Calculated properties

Q: What does DFT-PBEsol give for rhombohedral KNbO3 [R3m, #160]?
A: The V/N is 13 Å3/atom.
Experimentally, KNbO3 (P4mm) has a volume of 12.98 Å³/atom (diffraction).

Task: estimate the r²SCAN+U+rVV10 result for Rb3Na3CrBr8 [C2/m].
Answer: Cr local moment 3.62 μB

Task: estimate the r²SCAN+rVV10 with HSE06 band edges result for zinc-site cobalt in ZnInGeAs3 [Cm, #8] (under the most favorable growth conditions for the defect).
Answer: formation energy for EF in the middle of the band gap 1.05 eV

Task: estimate the DFT (r2SCAN) result for MgAu2Zn2 [I4/mmm, #139].
Answer: mean atoms-in-molecules (AIM) charge on Mg 1.62 e, mean atoms-in-molecules (AIM) charge on Au -1.17 e and mean atoms-in-molecules (AIM) charge on Zn 0.36 e

Q: What does vdW-DF3-opt1 give for TiS [P63/mmc] (-2.4% biaxial strain in the (10-10) plane)?
A: The lowest Γ-point phonon frequency excluding acoustic modes (imaginary reported as negative) is 258.9 cm^-1.

Task: estimate the the study of adsorption in HSE06+D4 (starting from r²SCAN's structures) result for AlSbO4(010) [P21/c, #14] (slab: large).
Answer: adsorption energy E_ads of OH calculated using HSE06 with the D4 dispersion correction 1.32 eV

Task: estimate the DFT (r2SCAN) result for MgPtGe [Pnma, #62].
Answer: absorption cross section per unit volume of a small sphere in water from 400 to 700 nm 20 μm²/μm³ and absorption cross section per unit volume of a small sphere in water from 700 to 1350 nm 4.6 μm²/μm³

Q: What does PET-OMat-S (machine-learned potential) give for a neutral aluminum-on-copper antisite in PtNi2CuAl4 [Pmmm, #47] (supercell size: 32 atoms, reference: pure elements)?
A: The formation energy E_f is 0.7 eV.

Q: What does MACE-MPA-0 (machine-learned potential) give for DyAg3Ga2 [P6/mmm, #191]?
A: The lowest Γ-point phonon frequency excluding acoustic modes (imaginary reported as negative) is -27.81 cm^-1.

Q: What does r²SCAN+rVV10 give for melt-quenched amorphous 66.7ZrO2–23.5La2O3–9.9BaO (mol%) (remark: a learned potential made the glass)?
A: The harmonic cV at 100 K is 0.176 J/(g K), the harmonic cV at 150 K is 0.258 J/(g K), the harmonic cV at 200 K is 0.318 J/(g K), the harmonic cV at 250 K is 0.360 J/(g K), the harmonic cV at 300 K is 0.389 J/(g K) and the harmonic cV at 400 K is 0.424 J/(g K).

Task: estimate the DFT (r2SCAN) result for LaIn [Cmcm, #63].
Answer: electric field gradient Vzz at La -3.20 ×10²¹ V/m², EFG asymmetry parameter η at the La site 0.16, absolute value of the nuclear quadrupole coupling constant of lanthanum 15.9 MHz, highest zero-field quadrupole resonance frequency of the La nuclei 3.41 MHz, electric field gradient Vzz at In -7.44 ×10²¹ V/m² and EFG asymmetry parameter η at the In site 0.81

Task: estimate the r²SCAN+rVV10 shifted to the HSE06 gap result for Eu2TeI2 [P-3m1, #164].
Answer: theoretical optical absorption onset relative to Eg 0.28 eV, direct-transition absorption onset at α = 10 × 10⁴ cm⁻¹ 2.21 eV, absorption coefficient at 589 nm from direct transitions 0.00 per μm and ideal solar cell efficiency η (thickness L = 0.5 μm, direct absorption) 16.5 %

Q: What does r²SCAN with HSE06 band edges give for Mg on Ga's site in BiGaIr2S6 [P21/m] (in the growth that favours it most)?
A: The energy of formation for net charge 0 with the electron chemical potential at the VBM is 1.41 eV and the energy of formation for net charge -1 with the electron chemical potential at the VBM is 1.45 eV.

Task: estimate the DFT (r2SCAN) result for HfRuP [P-62m].
Answer: shear modulus of elasticity 100 GPa, Young's modulus E 263 GPa, Poisson's ratio 0.31, crystallographic density Dx 11.5 g/cm3, modulus of hydrostatic compression 235 GPa and universal anisotropy 0.05

Q: What does r²SCAN+U give for NaMnCl3 [R-3, #148]?
A: The C15 is 2.7 GPa.

Q: What does HSE06+BSE give for RbKHgO2 [I4mm, #107]?
A: The Eb^exc of the direct-exciton ground state is 1.700 eV and the lowest optically allowed excitonic transition energy is 2.665 eV.